DFT results

HSE06 hybrid DFT predicts that Ba$_{4}$CoTi$_{2}$O$_{10}$ in Cmce has a largest unsigned sphere-projected magnetic moment among cobalt sites of 1.02 Bohr magnetons.

r2SCAN meta-GGA predicts that Y$_{3}$Mg$_{3}$Pt$_{2}$Ga in P$\bar{6}$2m has an average Bader volume per Y atom of 16.8 Å³, an average Bader volume per Mg atom of 7.5 Å³, an average Bader volume per Pt atom of 39.8 Å³ and an average Bader volume per Ga atom of 42.1 Å³.

r²SCAN+rVV10 gives Ba$_{2}$MnAs$_{2}$ in Ibam (at 300 K) an intragranular κ$_{lat}$ along the a axis (grain size 100 nm) of 1.2 W/(m·K), an intragrain lattice thermal conductivity along b for a grain size of 100 nm of 0.97 W/(m·K) and a lattice thermal conductivity along the c axis within a single 100 nm grain of 1.9 W/(m·K).

r²SCAN with HSE06 band edges predicts that an interstitial lithium atom in cubic barium difluoride in Fm$\bar{3}$m (in the growth that favours it most) (remark: further charges may be stable) has a formation energy ΔE$_{f}$ with the Fermi level at the center of the bandgap of -1.27 eV.

r2SCAN meta-GGA predicts that AgCuCdSiTe$_{4}$ in I$\bar{4}$ has an atomic volume of 30 Å3/atom.

r²SCAN+U gives MgTi$_{8}$O$_{16}$ in P1 an energy above the ground-state hull of 56 meV per atom and a mass density of 4.07 g/cm3.

r²SCAN with HSE06's shift gives amorphous Si52Sr40Mg8 oxide (remark: a learned potential made the glass) a calculated Tauc band gap of 6.072 eV and a n(633 nm) of 1.619.

r2SCAN meta-GGA gives Na$_{2}$YbGeO$_{4}$ in I$\bar{4}$2m (at 300 K) a median phonon MFP for thermal transport of 31 nm, a median v$_{g}$ (heat carriers) of 2.2 km s⁻¹ and a median τ of heat-carrying phonons of 14 ps.

r²SCAN + SOC predicts that p-type transport in palladium hexafluoroantimonate (PdSb$_{2}$F$_{12}$) in P$\bar{1}$ (remark: The undoped crystal's own electrons and holes change the coefficient by 10 μV/K or more up to 10¹⁹ per cm³ at 600 K and up to 10²⁰ at 900 K, and the second set's often at heavier doping and lower temperature too. Those values, of which some even have their sign reversed, hang on the gap, and on giving electrons and holes the same relaxation time. r2SCAN usually makes a gap too narrow. HSE06 gives these bands a gap of 2.87 eV; The holes are so heavy that they may hop rather than move in bands, which the calculation assumes) has a (S²σ/τ)_max at T = 300 K of 4.1 ×10¹⁰ W/(m K² s), a (S²σ/τ)_max at T = 600 K of 2.6 ×10¹⁰ W/(m K² s) and a (S²σ/τ)_max at T = 900 K of 1.8 ×10¹⁰ W/(m K² s).

r²SCAN+U predicts that K$_{2}$MnV$_{2}$O$_{7}$ in P$\bar{4}$2$_{1}$m has a magnitude of the Mn quadrupole coupling constant of 38.1 MHz, a highest nuclear quadrupole resonance frequency of manganese of 11.4 MHz, a V$_{zz}$ at the V nucleus of 3.55 ×10²¹ V/m², a η of the EFG at V of 0.73, a magnitude of the V quadrupole coupling constant of 4.46 MHz and a highest nuclear quadrupole resonance frequency of vanadium of 0.903 MHz.

mBEEF gives Rb$_{5}$AuO$_{2}$Te in P4/mmm an atomic volume of 35 Å3/atom.

HSE06 hybrid DFT predicts that ZnGa2GeN4 in I-42m has a calculated direct gap E$_{g}$^dir of 2.95 eV and a calculated SOC-corrected band gap of 2.95 eV. In the lab, ZnGa2GeN4 (alloy, P63mc) shows a band gap of 3.02 eV.

r2SCAN meta-GGA gives α-pentatantalum trisilicide in I4/mcm a square root of the mean-square Fermi velocity of 0.30 ×10⁶ m/s, a logarithmic average phonon frequency ω$_{log}$ of 17 meV, a root-mean-square phonon energy ħω_2 weighted by electron–phonon coupling of 21 meV, a λ⟨ω²⟩ of 200 meV², a median phonon energy weighted by α²F(ω)/ω of 16 meV and an energy of the highest-frequency phonon mode of 51 meV.

r²SCAN with HSE06 band edges gives tin incorporated on the tantalum sublattice in B-tantalum(V) oxide (remark: further charges may be stable) a PL FWHM (300 K, electron capture, initial charge 0) of 0.70 eV.

r²SCAN+rVV10 gives a cubic BaO(100)/cubic CoAl$_{2}$O$_{4}$(100) junction a minimum atom–atom distance between film and substrate of 1.74 angstrom and an interfacial dipole shift of -1.73 eV.

r2SCAN meta-GGA predicts that amorphous IZO (In:Zn = 78:22) (remark: a learned potential made the glass) has a static dielectric constant ε$_{0}$ of 15.637.

r²SCAN+rVV10 gives AlGeTe in R$\bar{3}$m a formation energy of -0.3 eV/atom.

r²SCAN+rVV10 gives amorphous germanium-antimony-tellurium (34 at.% Ge, 28 at.% Sb and 38 at.% Te) (remark: a learned potential made the glass) a ρ of 5.660 g/cm3, a Young's modulus E of 29.009 GPa, an average coordination number Z of 3.056, an average bond length d$_{avg}$ of 2.735 angstrom and a formation energy relative to the pure elements of 0.085 eV/atom.

r²SCAN with HSE06 band edges predicts that niobium incorporated on the zirconium sublattice in CaZrV$_{2}$O$_{8}$ in I$\bar{4}$m2 has a (1+/0) thermodynamic transition level below the conduction band edge of 0.84 eV, a (0/1-) thermodynamic transition level above the valence band edge of 3.92 eV and a (0/1-) thermodynamic transition level below the conduction band edge of 0.06 eV.

r2SCAN meta-GGA gives MnFe$_{4}$Zn in P$\bar{3}$m1 a magnetisation μ$_{0M}$ of 2.15 T and a spin polarisation at the Fermi level of -42 %.

r²SCAN+rVV10 predicts that C$_{10}$H$_{16}$O$_{3}$ in P2$_{1}$ has an electron effective mass m$_{e}$* along the b direction of 7.8 m_0 and an effective mass of electrons normal to the (100) plane of 21 m_0.

r²SCAN+rVV10 gives CsAuSe$_{2}$ in P4/mbm an atomic volume of 32 Å3/atom.

HSE06 + SOC predicts that p-type transport in InGaSb$_{2}$ in I$\bar{4}$2d has a thermopower at 900 K for a doping level of 1e+18 cm⁻³ of 22 uV/K, a thermopower at 900 K for a doping level of 1e+19 cm⁻³ of 335 uV/K and a thermopower at 900 K for a doping level of 1e+20 cm⁻³ of 174 uV/K.

SCAN gives Mg$_{2}$NiCu in Fm$\bar{3}$m a formation energy of -0.1 eV/atom.